formula  symmetry  system  functional  result  experimental value
TaAl  P4/mmm  -  PBE  enthalpy of formation -0.23 eV per atom  TaAl (phase not stated): formation enthalpy = -19.2 kcal/mol (298 K)
TaNbW₂S₈  P6̄m2  -  LDA  calculated VBM–CBM gap 0.00 eV  -
CaIr₄Ga₄  I4/mmm  -  r2SCAN  ρ 12.28 g/cm^3; energy above the lowest-energy combination of other phases -16 meV atom⁻¹; atomization energy per atom 5.24 eV per atom; Fermi-level density of states 0.29 per eV per atom  -
Sr7NbSi2N9  P21/m  -  r2SCAN  ρ 4.73 g/cm^3; energy above the lowest-energy combination of other phases -10 meV atom⁻¹; atomization energy per atom 5.00 eV per atom  -
MnCoRhGe  F4̄3m  -  r2SCAN  site magnetic moment (max.) 3.53 μ_B; saturation magnetization 1.15 T; abs((N_↑ − N_↓)/(N_↑ + N_↓)) at EF 73 %; energy gain of the FM state over the most stable alternative spin configuration 117 meV per magnetic atom  saturation moment per atom = 1.225 μB (LiMgPdSn-type (Y-type) cubic Heusler, 5 K, vibrating sample magnetometry up to 50 kOe)
PdNiGe₂  P2₁/m  ε = -2.25% along [010], all other strain components zero  PBE  DOS within ~0.2 eV of EF 0.344 states/eV per atom  -
ThNF  P4/nmm  temperature: 300  PBEsol  κL in the highest-conductivity direction (BTE, PBEsol, 300 K) 9.10 W/(m·K); κL along the lowest-κL direction (PBEsol, 300 K) 3.43 W/(m·K); anisotropy factor of κ_lat at T = 300 K (maximum/minimum, PBEsol functional) 2.6; κl,avg (300 K, isotopically pure, BTE, PBEsol) 7.22 W/(m·K); average phonon linewidth-to-frequency ratio at 300 K from the Boltzmann transport equation with PBEsol 2.4 %; ratio of off-diagonal to total phonon thermal conductivity at 300 K in a PBEsol BTE calculation 4 %  -
K₂AgNbO₄  Amm2  -  r2SCAN  calculated VBM–CBM gap 2.34 eV  -
rhombohedral CdUO₄  -  -  HSE06  calculated minimum direct band gap 3.80 eV  -
Zr₃NiPd₂Al₃  P6̄2m  -  r2SCAN  ρ 6.77 g/cm^3; atomization energy per atom 5.28 eV per atom; Fermi-level density of states 0.29 per eV per atom  -
BeTe  F-43m  -  PBEsol  a 5.607 Å; ρ 5.146 g/cm^3; average nearest-neighbour interatomic distance 2.428 Å; smallest first-neighbour distance of tellurium 2.428 Å; first-shell Te bond distance (max.) 2.428 Å  a = 5.61 Å (sphalerite), density = 5.09 g/cm³ (zincblende, calculated (X-ray) density)
Ga₃BP₄  P4̄3m  -  PBE+D3  me* 0.28 m₀  -